First-principles data

C12H18MoN6O3 in R-3 by r2SCAN+rVV10 → calculated least direct gap 4.10 eV
Na2Ni5O10 in P-1, No. 2 by DFT-HSE06 → calculated least direct gap 1.97 eV
LiBiGe3Te5 in R3m, No. 160 by DFT-HSE06 → calculated least direct gap 1.23 eV, calculated band gap with spin-orbit coupling 0.28 eV, calculated least direct gap with spin-orbit coupling 0.40 eV
LaPuBr6 in R-3, No. 148 by DFT-HSE06 → calculated least direct gap 3.43 eV
CH3NH3SnI3 in Pm, No. 6 by r2SCAN+rVV10 → calculated least direct gap 0.58 eV, calculated band gap with spin-orbit coupling 0.25 eV
Sr3LaRhO6 in R-3c, No. 167 by DFT-r2SCAN → calculated least direct gap 2.35 eV
S2O6I2F2 in P2_12_12_1, No. 19 by DFT-HSE06 → calculated least direct gap 3.19 eV, calculated band gap with spin-orbit coupling 2.98 eV, calculated least direct gap with spin-orbit coupling 3.02 eV
Rb2TlMn2F7 in I4/mmm, No. 139 by DFT-HSE06 → calculated least direct gap 4.83 eV, calculated band gap with spin-orbit coupling 4.49 eV
RbLi6TaO6 in R-3m, No. 166 by DFT-HSE06 → calculated least direct gap 6.37 eV, calculated band gap with spin-orbit coupling 6.05 eV, calculated least direct gap with spin-orbit coupling 6.30 eV
Ba2AuBi in Fm-3m, No. 225 by DFT-HSE06 → calculated least direct gap 1.15 eV, calculated band gap with spin-orbit coupling 0.56 eV, calculated least direct gap with spin-orbit coupling 0.86 eV
BaGaB4O8(OH)·H2O in P-1, No. 2 by DFT-HSE06 → calculated least direct gap 6.84 eV, calculated band gap with spin-orbit coupling 6.84 eV
Cs2ZnSn3Se8 in P2_12_12_1, No. 19, structure relaxed with r2SCAN+rVV10 by HISS → calculated least direct gap 2.35 eV; vs experiment: band gap = 2.12 eV (orthorhombic)
strontium acetylide-II in C2/c, No. 15 by GW (G0W0@r2SCAN) → calculated least direct gap 4.98 eV, quasiparticle weight at valence top 0.77, quasiparticle weight at conduction bottom 0.83, calculated band gap with spin-orbit coupling 4.61 eV, calculated least direct gap with spin-orbit coupling 4.98 eV
Cu2Fe3Sb(PO4)6 in P1 by DFT-HSE06 → calculated least direct gap 2.99 eV, calculated band gap with spin-orbit coupling 2.87 eV
cubic yttrium hydride oxide in F-43m, No. 216 by DFT-HSE06 → calculated least direct gap 5.46 eV, calculated band gap with spin-orbit coupling 4.97 eV; vs experiment: YHO (fcc): optical gap = 3.6 eV (film, direct allowed transitions, approximate value)
BaCaI4 in P2/m, No. 10 by DFT-HSE06 → calculated least direct gap 4.21 eV, calculated band gap with spin-orbit coupling 3.95 eV, calculated least direct gap with spin-orbit coupling 3.95 eV
B1 rubidium chloride by DFT-HSE06 → calculated least direct gap 6.35 eV, calculated band gap with spin-orbit coupling 6.31 eV; vs experiment: band gap = 8.5 eV, band gap = 8.2 eV (rocksalt, 80 K, direct, Γ15(3/2)-Γ1 interband threshold, optical absorption)
Zn2CoPoO6 in C2/c, No. 15 by DFT-HSE06 → calculated least direct gap 0.69 eV
SrY2Se4 in Pnma, No. 62 by DFT-HSE06 → calculated least direct gap 2.21 eV, calculated band gap with spin-orbit coupling 2.13 eV
PbAc2CoO6 in P21/c by r2SCAN+U → calculated least direct gap 1.44 eV, calculated band gap with spin-orbit coupling 1.45 eV
TaNb2N5 in Cmcm, No. 63 by r2SCANh → calculated least direct gap 2.04 eV, calculated band gap with spin-orbit coupling 1.77 eV, density 7.11 g/cm³, energy above competing phases -3 meV/atom
K3EuSb2O6 in P-3m1, No. 164 by DFT-r2SCAN → calculated least direct gap 0.64 eV, calculated band gap with spin-orbit coupling 0.55 eV
AgCuAl2Se4 in I-42m, No. 121 by DFT-HSE06 → calculated least direct gap 1.75 eV, calculated band gap with spin-orbit coupling 1.71 eV
Na3MoO4Cl in P4/nmm by DFT-r2SCAN → calculated least direct gap 4.82 eV
Sr2ZnS3 in Pnma, No. 62 by DFT-HSE06 → calculated least direct gap 3.34 eV, calculated band gap with spin-orbit coupling 3.32 eV
Y2CoPdO6 in P2_1/c, No. 14 by DFT-HSE06 → calculated least direct gap 2.54 eV
CaLa3Co2O8 in Cm, No. 8 by DFT-HSE06 → calculated least direct gap 1.78 eV
Ba4CaF10 in I4/m by DFT-HSE06 → calculated least direct gap 8.78 eV, calculated band gap with spin-orbit coupling 8.70 eV
C28H30N4NiO8 in P-1, No. 2 by DFT-HSE06 → calculated least direct gap 3.62 eV
CaV(AsO4)2 in C2/m by DFT-HSE06 → calculated least direct gap 3.31 eV
Li6RuH8 in Fm-3m, No. 225 by DFT-HSE06 → calculated least direct gap 2.61 eV, calculated band gap with spin-orbit coupling 2.61 eV
CaMgF4 in Cmc2_1, No. 36 by DFT-HSE06 → calculated least direct gap 9.18 eV